Benchmark for rock-salt SnTe (Fm-3m)

C12: calculated: r2SCAN+D3 1.2 GPa; MACE-MPA-0 (machine-learned potential) 8.01 GPa; PBE0 2.2 GPa; PW91 3.71 GPa; B3LYP 6.7 GPa; PET-MAD-S 1.6 (machine-learned potential) 6.71 GPa; LDA 2.64 GPa; BEEF-vdW 3.1 GPa; r²SCAN 2.86 GPa; PBE 3.21 GPa; r2SCAN+D4 1.8 GPa; vdW-DF-cx -0.41 GPa; PBEsol 2.2 GPa; vdW-DF 5.46 GPa | lab: 7.5 GPa (298 K); 2.1 GPa (298 K)
Poisson's ratio: calculated: r2SCANh 0.218; PBE 0.225; MS2 0.23; r²SCAN 0.217; revPBE+D3 0.234; rVV10 0.229; PBE0 0.219; PBEsol 0.232; HSEsol 0.219; vdW-DF2 0.224; OFR2 0.234; LDA 0.234; TPSS 0.231; r2SCAN+D3 0.219 | lab: 0.267 (isotropic average of measured elastic constants)
Formation energy: calculated: revPBE -0.279 eV/atom; PBE0 -0.261 eV/atom; LDA -0.275 eV/atom; optB88-vdW -0.313 eV/atom; BEEF-vdW, with its ensemble's spread -0.295 eV/atom; PBE -0.289 eV/atom; B3LYP -0.227 eV/atom; PBEsol -0.285 eV/atom; r²SCAN -0.263 eV/atom; BLYP -0.254 eV/atom; r2SCAN, corrected for spin-orbit coupling -0.246 eV/atom; HSE06, corrected for spin-orbit coupling -0.26 eV/atom; r2SCAN+D3 -0.277 eV/atom; HSE06 -0.274 eV/atom | lab: -61 kJ/mol, or -0.316 eV/atom (formation enthalpy, cubic); -60.7 kJ/mol, or -0.315 eV/atom (formation enthalpy, 298 K)
Young's modulus: calculated: PBE 67.64 GPa; PBE0 73.4 GPa; BLYP 57.1 GPa; LDA 81.21 GPa; MS2 72 GPa; HSE06+D3 89.6 GPa; rVV10 65.7 GPa; vdW-DF 59.47 GPa; r2SCAN+D4 76.9 GPa; PBEsol 76.34 GPa; AM05 74.29 GPa; rev-vdW-DF2 69.8 GPa; r²SCAN 74.82 GPa; vdW-DF-cx 65.82 GPa | lab: 51.2 GPa (ultrasonic pulse echo)
Longitudinal speed of sound: calculated: PET-OMat-S (machine-learned potential) 3.321 km/s; PBEsol 3.673 km/s; PET-OMAD-S (machine-learned potential) 3.312 km/s; vdW-DF-cx 3.515 km/s; r²SCAN 3.664 km/s; LDA 3.748 km/s; RPBE 3.426 km/s; SevenNet-0 (machine-learned potential) 3.62 km/s; PET-MAD-S 1.6 (machine-learned potential) 3.21 km/s; PBE 3.537 km/s; TPSS 3.554 km/s; rev-vdW-DF2 3.531 km/s; PW91 3.537 km/s; SCAN 3.564 km/s | lab: 3005 m/s, or 3.005 km/s; 3.23 km/s (298 K)
TO phonon: calculated: PBEsol, harmonic, on the crystal relaxed again in that 33.8 cm⁻¹; revPBE+D3 48.9 cm⁻¹; AM05 21.5 cm⁻¹; LDA 34.1 cm⁻¹; vdW-DF-cx 31.9 cm⁻¹; PBEsol 33.3 cm⁻¹; PET-OMAD, harmonic, on a structure that the potential relaxed and DFT didn't 31.5 cm⁻¹; PBE+D3 35.4 cm⁻¹ | lab: 3.2 meV, or 25.8 cm⁻¹ (rock salt, 4 K)
Debye temperature: calculated: vdW-DF-cx 211.8 K; PET-OMAD-S (machine-learned potential) 191.5 K; PBEsol 227.7 K; SCAN 219.7 K; AM05 225.3 K; SevenNet-0 (machine-learned potential) 213.2 K; r2SCAN+SOC 224.9 K; LDA 234 K; optB88-vdW 210.9 K; r²SCAN 227.6 K; WC 230.2 K; vdW-DF 206.6 K; PBE 216.5 K; RPBE 210.1 K | lab: 175 K (cubic NaCl, calorimetric, 3-D Debye fit to heat capacity, 50 K to room temperature)
Cohesive energy: calculated: r²SCAN 3.03 eV/atom; diffusion Monte Carlo, on the r2SCAN structure 3.12 eV/atom; RPA, on the r2SCAN+rVV10 structure 3.05 eV/atom; PBE 3.08 eV/atom; the RPA on formation and cohesion (on r2SCAN's orbitals) 3.04 eV/atom; the RPA on formation and cohesion (on PBEsol's orbitals) 2.91 eV/atom; r2SCAN+rVV10 3.27 eV/atom | lab: 568 kJ/mol, or 2.94 eV per atom (heats of formation)
Thermal expansion at 300 K: calculated: PET-OMAD-S (machine-learned potential) 16.86 10⁻⁶/K; PBEsol 18.33 10⁻⁶/K; r2SCAN+rVV10 25 10⁻⁶/K; PBEsol, quasi-harmonic to first order 19.8 10⁻⁶/K; LDA 17.39 10⁻⁶/K; r2SCAN+rVV10, quasi-harmonic to first order 24.6 10⁻⁶/K | lab: 21 10⁻⁶/K (cubic, 270 K)
Volume: calculated: revPBE 33.65 Å³/atom; PBE0 32.3 Å³/atom; LDA 30.49 Å³/atom; HSE06 32.08 Å³/atom; PBE+SOC 33.38 Å³/atom; rMS-RPBEl 32.11 Å³/atom; PW91 32.68 Å³/atom; N12 31.44 Å³/atom; B3LYP 34.84 Å³/atom; PBE 32.88 Å³/atom; SevenNet-l3i5 (machine-learned potential) 32.96 Å³/atom; LAK 34.91 Å³/atom; PET-MAD-S 1.6 (machine-learned potential) 32.57 Å³/atom; r²SCAN 32.31 Å³/atom | lab: 31.11 Å³/atom (diffraction); 31.55 Å³/atom (diffraction); 31.45 Å³/atom (diffraction)